First-principles data

Task: estimate the MACE-MPA-0 (machine-learned potential) result for rhombohedral Co2 Fe5 Ni1 (R3m).
Answer: formation energy 0.0 eV per atom

Task: estimate the r2SCAN+U result for beta-Cu2V2O7.
Answer: volume 13 Å³ per atom
Measurements on Cu2V2O7 (C2/c) find a volume of 13.30 Å³/atom (diffraction).

Q: What does DFT-r2SCAN give for monoclinic B10 Ba2 H2 Na2 O19 (C2)?
A: The quadrupole coupling size (H) is 0.223 MHz and the highest NQR line (H) is 0.173 MHz.

Q: What does r2SCAN with HSE06 band edges give for a vacancy on the hafnium sublattice (V_Hf) in orthorhombic Hf1 O2 (Pca21) (in the growth that favours it most)?
A: The formation energy with Fermi level in mid gap is 1.60 eV.

Task: estimate the DFT-r2SCAN result for spinel Mg2GeO4 (-1% biaxial strain in the (001) plane).
Answer: theoretical band gap 4.2 eV
Measurements on Mg2GeO4 (spinel, Fd-3m) find an optical gap of 5.1 eV (film, spectroscopic ellipsometry).

Q: What does r2SCAN+rVV10 give for monoclinic Br8 Ga1 Np1 Sn2 (P2/m)?
A: The formation energy is -1.1 eV per atom.

Task: estimate the r2SCAN+rVV10 result for tetragonal Ac1 O1 Tl2 (P4/nmm).
Answer: nearest neighbours (Ac–O) 2.46 Å and nearest neighbours (Tl–Tl) 3.12 Å

Q: What does r2SCAN shifted to the HSE06 gap give for hexagonal Ca6 Fe1 N5 (P63/mcm)?
A: The refractive index at long wavelengths is 2.40, the electronic permittivity is 5.74, the refractive index at 589 nm is 2.17, the birefringence at long wavelengths is 0.308, the birefringence at 589 nm is 0.426 and the onset of direct absorption at 1 per μm is 1.63 eV.

Task: estimate the r2SCAN+rVV10 result for Ti3IrS8 (R-3m).
Answer: shear modulus 19.1 GPa, Young's modulus 49.2 GPa, Poisson ratio 0.29, density 4.24 g/cm³, hydrostatic bulk modulus 32.8 GPa and universal anisotropy index 6.6

Q: What does DFT-r2SCAN give for Ag12GaSn3 (P4/mmm)?
A: The states at the Fermi level per eV per atom of its element (Ag 4d) is 0.051, the states at the Fermi level per eV per atom of its element (Ga 4s) is 0.11, the states at the Fermi level per eV per atom of its element (Ga 4p) is 0.55, the states at the Fermi level per eV per atom of its element (Sn 5s) is 0.089 and the states at the Fermi level per eV per atom of its element (Sn 5p) is 0.58.

Task: estimate the r2SCAN+rVV10 result for ScSbS3 (P21/m).
Answer: vibrational free energy (50 K) 36 meV/atom, vibrational free energy (100 K) 33 meV/atom, vibrational free energy (200 K) 17 meV/atom, vibrational free energy (298 K) -10 meV/atom, vibrational free energy (600 K) -133 meV/atom and vibrational free energy (1000 K) -355 meV/atom

Q: What does TM give for rhombohedral La2 Mg1 O6 Ti1 (R-3)?
A: The formation energy is -3.4 eV per atom.

Q: What does r2SCAN+rVV10 give for the hexagonal Co5 Ni1 (10-10) surface (P-62m) (7.4 Å film)?
A: The net magnetic moment is 1.7 μB per atom.

Q: What does r2SCAN+U give for orthorhombic Co2 O8 Pa1 Re1 (Cmmm)?
A: The energy above hull is 48 meV/atom, the density is 7.75 g/cm³ and the formation energy with spin-orbit coupling is -2.236 eV/atom.

Task: estimate the r2SCAN+rVV10 with HSE06 band edges result for nitrogen incorporated on the oxygen sublattice (N_O) in rhombohedral Bi6 O12 Te1 (R-3) (site 18f at 0.04 0.17 0.88, in the growth that favours it most).
Answer: formation energy with Fermi level in mid gap 3.16 eV

Q: What does DFT-r2SCAN give for monoclinic Ir1 La2 Sn1 (P21/m)?
A: The resistivity times mean free path along worst axis is 37.7 ×10⁻¹⁶ Ω m².

Q: What does DFT-r2SCAN give for monoclinic F1 Hf1 O4 V1 (C2/m)?
A: The shear modulus is 41.4 GPa, the Young's modulus is 113 GPa, the Poisson ratio is 0.36, the density is 5.58 g/cm³, the hydrostatic bulk modulus is 133 GPa and the universal anisotropy index is 4.2.

Task: estimate the DFT-PBEsol result for orthorhombic Ba1 La1 N1 S1 (Pca21).
Answer: mean electron effective mass 0.61 electron masses

Task: estimate the HSE12s result for monoclinic Al6 Ni1 Ti1 (C2/m) (C2/m order with 83% unlike pairs) (remark: doubtful: it includes the strain energy of another functional's geometry).
Answer: energy relative to the C2/m order with 50% unlike pairs 4.249 meV/atom

Task: estimate the optB88-vdW result for the tetragonal Au1 Ca2 Pt1 (110) surface (P4/mmm) (7.4 Å film) (remark: doubtful).
Answer: density of states within about 0.2 eV of the Fermi level 0.325 states/eV per atom

Task: estimate the DFT-r2SCAN result for monoclinic Cu2 Ga2 Se3 Te1 (C2).
Answer: net magnetic moment 0.0 μB per atom

Q: What does r2SCAN+SOC give for monoclinic Ba1 Ga1 La1 S4 (P21/m)?
A: The r2SCAN gap with the coupling is 2.02 eV.

Q: What does DFT-r2SCAN give for Sc2NiPd (P4/mmm)?
A: The states at the Fermi level is 0.61 per eV per atom.

Q: What does DFT-r2SCAN give for tetragonal Ag2 La5 Sn1 (I4/mcm)?
A: The field gradient Vzz (Ag) is -5.51 ×10²¹ V/m², the field gradient's asymmetry (Ag) is 0.49, the field gradient Vzz (Sn) is -6.96 ×10²¹ V/m² and the field gradient's asymmetry (Sn) is 0.00.

Q: What does DFT-r2SCAN give for cubic Cu4 Ni1 Sc1 (F-43m)?
A: The mean Bader charge (Sc) is 1.60 e, the mean Bader charge (Ni) is -0.33 e and the mean Bader charge (Cu) is -0.32 e.

Task: estimate the DFT-r2SCAN result for HfN on top of AlGaAs2(110).
Answer: interface energy 1.28 J/m²

Q: What does r2SCAN+SOC give for rhombohedral Br8 Sn3 V1 (R-3m)?
A: The magnetic anisotropy constant is 0.0090 MJ/m³ and the magnetic anisotropy energy is 0.022 meV per magnetic atom.

Task: estimate the Boltzmann equation in PET-MAD, on a structure that the potential relaxed and DFT didn't result for orthorhombic Cs1 K2 Se4 V1 (Pnma) (temperature: 300).
Answer: mean lattice thermal conductivity at 300 K by the Boltzmann equation in a learned potential 0.32 W/(m K), lattice thermal conductivity in its best direction at 300 K by the Boltzmann equation in a learned potential 0.36 W/(m K), lattice thermal conductivity in its worst direction at 300 K by the Boltzmann equation in a learned potential 0.29 W/(m K), ratio of the best direction's lattice thermal conductivity to the worst's at 300 K by the Boltzmann equation in a learned potential 1.27, mean lattice thermal conductivity with one isotope of each element at 300 K by the Boltzmann equation in a learned potential 0.32 W/(m K) and mean width of the phonons, as a share of their frequency, at 300 K by the Boltzmann equation in a learned potential 7.07 %

Q: What does DFT-r2SCAN give for a pair made of boron incorporated on the beryllium sublattice and hydrogen at an interstitial site (B_Be–H_i) in wurtzite BeO?
A: The transition level above valence band (+2/0) is 3.65 eV and the transition level above valence band (0/-2) is 6.82 eV.

Q: What does r2SCAN+rVV10 give for monoclinic Rb2 Sc1 Se4 U1 (P2/m)?
A: The magnetisation is 0.15 T and the spin polarisation at Fermi level is 99 %.

Q: What does r2SCAN+U give for Mn7(HPO4)4(PO4)2 (P-1)?
A: The elastic constant (C11) is 178 GPa, the elastic constant (C12) is 69.0 GPa, the elastic constant (C13) is 56.8 GPa, the elastic constant (C22) is 167 GPa, the elastic constant (C23) is 75.7 GPa and the elastic constant (C33) is 134 GPa.

Task: estimate the DFT-r2SCAN result for trigonal Ba3 Bi2 In1 O9 (P-3m1).
Answer: daylight through a 10 nm film 85 %, width of hyperbolic range 0.59 eV and mean interband ε2 from 800 to 2500 nm 0.60